Calculated properties

Calculations on the (111) surface of Ba2BiIrO6 (P-1) (ending in half a plane of Bi over Ba, from the bulk band edges) with r2SCAN yield an E_vac − E_CBM of 2.93 eV. With r2SCAN, we obtain for Pd8GaAs2 (Immm) an incompressibility of 155 GPa. With r2SCAN+rVV10, we obtain for K4 La3 Sc1 Te8 (No. 166) a La-site Vzz of 2.81 ×10²¹ V/m², an asymmetry parameter η of the La EFG tensor of 0.30, a modulus of the lanthanum nuclear quadrupole coupling e²Qq/h of 14.0 MHz, a position of the highest-frequency peak in the lanthanum NQR spectrum of 2.98 MHz, a Sc-site Vzz of -0.12 ×10²¹ V/m² and an asymmetry parameter η of the Sc EFG tensor of 0.00. Calculations on As2 Au1 Pt1 (No. 164) with RPA@r2SCAN yield a heat of formation of -0.04 eV atom⁻¹. With mBEEF, we obtain for C2 Hf1 Nb2 Ta1 (No. 156) a theoretical VBM–CBM gap of 0.00 eV. Calculations on La3 N2 Zn1 (No. 194) with r2SCAN yield a modulus of rigidity (G) of 33 GPa and an elastic modulus of 85 GPa. Calculations on Pt diffusing interstitially in bixbyite Y2O3 (neutral charge state) with r2SCAN yield a migration barrier in all three dimensions of 1.49 eV. With r2SCAN, we obtain for LaMgB (Cmcm) a mean Bader basin volume V_Bader of La of 25.2 Å³, a mean Bader basin volume V_Bader of Mg of 26.9 Å³ and a mean Bader basin volume V_Bader of B of 13.4 Å³. Calculations on Ru1 Te2 Y6 (No. 189) with r2SCAN+rVV10 yield a R at λ = 450 nm of 44 %, a R at λ = 550 nm of 47 %, a R at λ = 633 nm of 44 % and a R at λ = 650 nm of 46 %. With r2SCAN, we obtain for Sn2 Y1 Zn1 (No. 123) (remark: metallic, and in good metals electrons carry most of the heat) a Pugh's ratio B/G of 2.93, a speed of longitudinal sound waves of 3.71 km/s, a shear sound velocity of 1.80 km/s, an average sound velocity of 2.02 km/s, a characteristic Debye temperature Θ of 211 K and a glass limit of κ_lat of 0.50 W m⁻¹ K⁻¹. With r2SCAN+U, we obtain for Na4PuO5 (I4/m) a Na-site Vzz of 1.39 ×10²¹ V/m², an asymmetry parameter η of the Na EFG tensor of 0.38, a modulus of the sodium nuclear quadrupole coupling e²Qq/h of 3.50 MHz and a position of the highest-frequency peak in the sodium NQR spectrum of 1.79 MHz. Calculations on interstitial Y (Y(i)) in O4 V1 Y1 (No. 63) with r2SCAN with HSE06 band edges (remark: further charges may be stable) yield a ZPL position for hole capture by a center of charge +2 of 3.18 eV, a Franck-Condon shift dFC for capture of a hole by a center of charge +2 of 1.24 eV, a mean phonon energy of the q → q + 1 hole-capture transition with q = +2 of 73 meV, a lower-bound Huang-Rhys factor for capture of a hole by the defect with charge +2 of 17.1 and a peak emission energy Eem for hole capture at charge +2 (if radiative) of 1.94 eV. Calculations on HgTiO3 (R-3c) with r2SCAN with spin–orbit coupling yield a spin splitting of the valence band of 0.00 meV, a VB spin-splitting coefficient α of 0.00 eV Å, an energy separation of the spin-split conduction bands of 0.00 meV and a spin-splitting parameter α of the conduction band of 0.00 eV Å. Calculations on P63/mcm Ti5Si3(10-10) on P-4m2 HgCdTe2(100) [zincblende (110)], fit 2 with r2SCAN+rVV10 (remark: this method failed a lab check: work of separation) yield a work of separation W_sep of 1.97 J/m2. Calculations on O6 Tl1 V2 (No. 12) with r2SCAN yield an ωp of 1.04 eV, a square root of the mean-square Fermi velocity of 1.30 ×10⁵ m/s, a product of resistivity and mean free path of 60.2 ×10⁻¹⁶ Ω m², a min. plasma freq. of 0.44 eV, a Drude plasma energy (maximum over directions) of 1.58 eV and a ρ0λ along the best axis of 26.5 ×10⁻¹⁶ Ω m². With r2SCAN, we obtain for Ba2 Be1 N2 (No. 139) a r²SCAN energy gap without spin-orbit interaction of 1.13 eV. With r2SCAN, we obtain for V2FePtN (P4/mmm) a net magnetization of 0.17 Bohr magnetons per atom. With r2SCAN+rVV10, we obtain for Al(OH)2Cl·2H2O (No. 15) a density-of-states mass of conduction electrons of 0.49 m0, an effective conduction band density of states (300 K) of 8.5e+18 cm⁻³, a gap to the next-higher conduction band of 2.45 eV, a hole effective mass of 17 m0, a m*_DOS,h of 20 m0 and a hole effective density of states (Nv) at 300 K of 2.3e+21 cm⁻³. Calculations on a vacant Sc site neighboring a substitutional Mg impurity at the Sc site (Va(Sc)–Mg(Sc)) in bixbyite Sc2O3 with r2SCAN (remark: Mg_Sc–v_Sc(+2) can rearrange into a lower defect; the host may rearrange around Mg_Sc–v_Sc(+2); Mg_Sc–v_Sc(+1) can rearrange into a lower defect; the host may rearrange around Mg_Sc–v_Sc(+1)) yield a trap level Et − Ev (+2/+1) of -0.19 eV. Calculations on SrZrN2 (R-3m) with r2SCAN yield a max. principal κL (300 K, BTE, r2SCAN) of 4.96 W m⁻¹ K⁻¹. With r2SCAN, we obtain for Pd2In2O7 (Fd-3m) a Fröhlich coupling constant α for electrons of 2.84, a conduction-band polaron binding energy of 117 meV, an electron effective mass including polaronic renormalisation of 12 m0, a Fröhlich coupling constant α for holes of 1.62, an Eb (hole polaron) of 66 meV and an effective mass of the hole polaron of 3.2 m0. With r2SCAN, we obtain for Al2 Cu1 Li3 O6 (No. 12) a V/N of 8.2 Å³ per atom. With r2SCAN, we obtain for As1 Ga3 S3 (No. 8) a second-order elastic constant C11 of 94.4 GPa, a second-order elastic constant C12 of 10.7 GPa, a second-order elastic constant C13 of 19.7 GPa, a second-order elastic constant C22 of 116 GPa, a second-order elastic constant C23 of 27.1 GPa and a second-order elastic constant C33 of 88.2 GPa. Calculations on Co1 N2 (No. 205) with PBEsol yield a theoretical density of 6.35 g/cc, a ΔE vs. competing phases of 145 meV atom⁻¹ and an electronic density of states at the Fermi level N(EF) of 0.57 per eV per atom. Calculations on F6 Fr2 Ir1 Rb1 (No. 225) with r2SCAN shifted to the HSE06 gap yield a refractive index extrapolated to infinite wavelength of 1.59, an ε∞ of 2.54, an index of refraction at 589 nm of 1.61, an Abbe value of 74, a direct absorption onset at α = 1 μm⁻¹ of 6.89 eV and a theoretical absorption onset relative to the band gap of 2.36 eV. With PBEsol, we obtain for alpha-TiPt (+3% [001] uniaxial strain) a lowest Γ-point phonon frequency excluding acoustic modes (imaginary reported as negative) of 64.74 cm-1. Calculations on interstitial F in ZnInGaO4 (R3m) (in the growth that favours it most) with r2SCAN with HSE06 band edges (remark: further charges may be stable) yield a defect formation energy with EF halfway between the VBM and CBM of 2.81 eV. Calculations on ScZr3O (Pm-3m) with r2SCAN yield a second-order elastic constant C11 of 183 GPa, a second-order elastic constant C12 of 88.4 GPa and a second-order elastic constant C44 of 73.3 GPa. With TASK, we obtain for Mg6 Se1 Te5 (No. 12) (-3.6% [010] uniaxial strain) an average electron effective mass of 0.28 m0. With r2SCAN+rVV10, we obtain for P4/nmm BaHfN2(001) on P-6m2 InSe(0001) a work of separation W_sep of 0.43 J/m2 and a d_min (film–substrate) of 3.39 Å. With r2SCAN, we obtain for La2Co5Zn12 (R-3m) a saturation magnetization of 0.34 T and a Fermi-level spin polarization of -25 %. When SrY2O4 (Pnma) is measured, the volume is 14.58 Å³/atom (diffraction). Calculations on CaFe2O4-type SrY2O4 with r2SCAN yield a V/N of 14.6 Å³ per atom.